Simulation summary

crystal, symmetry, system, method, remark, result, observed
V6AuSb, Pm-3, -, DFT-r2SCAN, -, L* 81; CIE 1976 a* coordinate 0.00; b* value 1; chroma in the CIE L*a*b* colour space 1, -
Bi2Pd3Au4Te6, P-3m1, -, DFT-r2SCAN, -, mean atomic volume 25 Å³ per atom, -
orthorhombic AsCuLaP, "Imm2, orthorhombic", -, DFT-r2SCAN, -, small-sphere absorption in water over the 400–700 nm range 9.9 μm²/μm³; small-sphere absorption in water over the 700–1350 nm range 4.8 μm²/μm³, -
monoclinic Al₂₄Pt₉Y₄, "C2/m, monoclinic", (131̄) facet, DFT-r2SCAN, -, work function Φ 3.7 eV, -
HgBeO2, I-42d, -, DFT-r2SCAN, has imaginary modes, clamped-ion dielectric permittivity ε(∞) 6.16; refr. index 2.48; linear birefringence 0.100; reflectivity below the band gap 0.181; electronic polarizability α_e 6.53 Å³ per formula unit; highest polar longitudinal optical phonon frequency 809 1/cm, -
As-on-Ge or As-on-Si substitutional defect at the interface of SiO₂ on (001) Si₀.₅Ge₀.₅, -, 1.62×10¹⁴ per cm², DFT-r2SCAN, energies inside the oxide are probably several eV too high; an idealized interface; this method failed its lab check, energy on the Si site in the first atomic layer of Si₀.₅Ge₀.₅ relative to the main interface site 3.01 eV; relative energy (Si site in bulk-like SiO₂ vs. main interface site) 6.25 eV; relative energy (O site in bulk-like SiO₂ vs. main interface site) 0.77 eV, -
hexagonal Ga₆LaPd₄, "P6̄m2, hexagonal", -, DFT-r2SCAN, -, modulus of rigidity 35.0 GPa; E 95.5 GPa; Poisson's ratio 0.37; mass per unit volume 8.60 g cm⁻³; bulk modulus under hydrostatic loading 119 GPa; universal anisotropy factor A_U 0.09, -
tetragonal Al₅HfNi₂, "I4/mmm, tetragonal", -, DFT-r2SCAN, -, "unscreened free-carrier plasma energy ħω_p 4.30 eV; minimum principal-axis bare plasma energy ħω_p,min 2.93 eV; first (lowest) plasmon energy 17.35 eV; total solar absorptance of an opaque surface 44 %; fraction of daylight transmitted by a 10-nm-thick film 23 %; width of the energy range where the principal components of Re ε differ in sign 0.00 eV", -
Ca2P2O7, P21/c, -, DFT-r2SCAN, -, enthalpy of formation -3.0 eV/atom, "formation enthalpy = -3336.7 kJ/mol (α, 298 K)"
hexagonal O₃Te, "P6₃22, hexagonal", at 600 K, DFT-r2SCAN, -, grain-interior phonon thermal conductivity parallel to a at 100 nm grain size 7.8 W/m·K; lattice thermal conductivity along the b axis within a single 100 nm grain 7.8 W/m·K; lattice thermal conductivity along the c axis within a single 100 nm grain 21 W/m·K, -
monoclinic AlBaNbO₅, "C2/c, monoclinic", Ti_Nb, r²SCAN with HSE06 band edges, further charges may be stable, emission FWHM at 300 K for electron capture in charge state 0 0.71 eV, -
alpha-O₈V₂Zn₃, -, holes, HSE06 + SOC, -, "Seebeck coefficient (1e+18 cm⁻³ doping, 300 K) 571 uV/K; Seebeck coefficient (1e+19 cm⁻³ doping, 300 K) 375 uV/K; Seebeck coefficient (1e+20 cm⁻³ doping, 300 K) 194 uV/K; Seebeck coefficient (1e+21 cm⁻³ doping, 300 K) 84 uV/K", -
orthorhombic CV₃, "Pnma, orthorhombic", -, DFT-r2SCAN, -, V–C nearest-neighbor distance 2.09 Å, -
rhombohedral F₆NiRh, "R3̄, rhombohedral", at 300 K, r²SCAN+U, -, grain-interior phonon thermal conductivity parallel to a at 100 nm grain size 6.5 W/m·K; lattice thermal conductivity along the b axis within a single 100 nm grain 6.5 W/m·K; lattice thermal conductivity along the c axis within a single 100 nm grain 9.0 W/m·K, -
SrₓCa₁₋ₓWO₄ (x = 0.35), "I4₁/a, tetragonal", random alloy, DFT-HSE06, -, calculated SOC-corrected band gap 5.78 eV; calculated band gap bowing parameter 0.07 eV, -
monoclinic Al₂BiInP₂, "Cm, monoclinic", -, MS-B86bl, doubtful, hole effective mass m_h* harmonically averaged over directions 0.342 mₑ, -
orthorhombic B₆MgSc₂, "Pmma, orthorhombic", -, "phonons alone in r²SCAN, at 300 K", -, "r2SCAN electron mean free path at 300 K, including any spin-orbit correction 9.9 nm; electron-phonon resistivity ρ_e-ph at T = 300 K 17.58 μΩ·cm", -
InSe, C2/m, -1.5% uniaxial strain along [001], HSE06+D3, -, cell parameter a 11.56 Å; b 4.082 Å; unit-cell edge length c 5.030 Å; mass per unit volume 5.760 g cm⁻³; nearest-neighbor distance averaged over all atoms 2.666 Å; shortest Se–neighbor distance in the first coordination shell 2.666 Å, "unstrained InSe (rhombohedral, R3m): density = 5.59 g/cm³"
TaTiSi, Cmcm, -, MACE-MPA-0 (machine-learned potential), -, lowest optical phonon frequency at Γ (imaginary shown as negative) 84.73 1/cm, -
orthorhombic Mo₆TaW₅, "Immm, orthorhombic", "neutral W_Mo (next to 2 Ta and 6 W), 24-atom cell", DFT-HSE06, -, mean density of states in a window of roughly ±0.4 eV centred on E_F 0.363 states/eV per atom, -
cubic Hg₂O₇Ru₂, "Fd3̄m, cubic", -, DFT-r2SCAN, -, Néel temperature 40 K; MFA critical temperature T_c 184 K; paramagnetic Curie temperature θ_p -436 K; spin wave (SW) bandwidth W_SW 111 meV; maximum magnon velocity v_max 34 km/s, Néel temperature = 108 K (from the heat capacity)
Ti in contact with O-terminated diamond(110), -, -, DFT-r2SCAN, -, areal energy density of the interface -4.92 J/m^2, -
trigonal Ba₃Gd₂IrO₉, "P3̄m1, trigonal", -, DFT-r2SCAN, -, m_e* in the ab plane 0.90 mₑ; m_e* along c 1.3 mₑ, -
triclinic F₅OV₂, "P1, triclinic", -, r²SCAN+U, -, mean atomic volume 13 Å³ per atom, -
ScSi(001)/Ta₃N₅(001), -, -, r²SCAN+rVV10, -, minimum atom–atom distance between film and substrate 2.13 Å; interfacial dipole shift -0.0428 eV, -
tetragonal Pd₅ScTe, "P4/mmm, tetragonal", -, DFT-r2SCAN, -, modulus of rigidity 44 GPa; E 118 GPa, -
orthorhombic La₂Mg₄NiPd, "Amm2, orthorhombic", -, DFT-r2SCAN, -, partial DOS of La 5d states at E_F per eV and La atom 1.04; partial DOS of La 4f states at E_F per eV and La atom 0.10; partial DOS of Ni 3d states at E_F per eV and Ni atom 0.39; partial DOS of Pd 4d states at E_F per eV and Pd atom 0.10, -
double perovskite CuO₆Sr₂W, -, -, DFT-r2SCAN, -, W–O nearest-neighbor distance 1.92 Å; Cu–O nearest-neighbor distance 1.96 Å; Sr–O nearest-neighbor distance 2.64 Å, -
trigonal F₆Li₂V, "P3̄1m, trigonal", -, BLYP, -, total magnetic moment per atom 0.1 μB per atom, -
tetragonal Ag₅Ca₄Mg, "P4/mmm, tetragonal", "In_Mg, 1 in 4", DFT-r2SCAN, -, mean density of states in a window of roughly ±0.4 eV centred on E_F 0.529 states/eV per atom, -
C4H10Cl2N6O4Zn, P21/c, -, DFT-HSE06, -, calculated electronic band gap 6.2 eV, -
orthorhombic Bi₄O₁₂Ti₃, "Aea2, orthorhombic", (171) facet, DFT-r2SCAN, -, γ_surf 0.9 J/m^2, -